composition, source, unit cell volume
"SnAs (NaCl-type, Fm-3m, Z = 4, X-ray powder diffraction)", experimental, "187.4 Å³, or 23.43 Å³ per atom"
"Mo3Si (Cr3Si type, Pm-3n, 8 atoms per cell, annealed)", experimental, "117.1 Å³, or 14.64 Å³ per atom"
"CoSb2O6 (P42/mnm, 18 atoms per cell, powder, neutron diffraction)", experimental, "200.5 Å³, or 11.14 Å³ per atom"
"GaPd (P213, Z = 4, 295 K, diffraction)", experimental, "117.4 Å³, or 14.68 Å³ per atom"
"Pr8B7Cl7 (P-1, Z = 2, diffraction)", experimental, "883.6 Å³, or 20.08 Å³ per atom"
"CeZn (B2, Pm-3m, Z = 1)", experimental, "51.06 Å³, or 25.53 Å³ per atom"
"TeH6C2SCl4 (P21/c, Z = 4, 120 K, diffraction)", experimental, "920.8 Å³, or 16.44 Å³ per atom"
"Y3Al5O12 (Ia-3d, 160 atoms per cell, 293 K, diffraction)", experimental, "1724 Å³, or 10.77 Å³ per atom"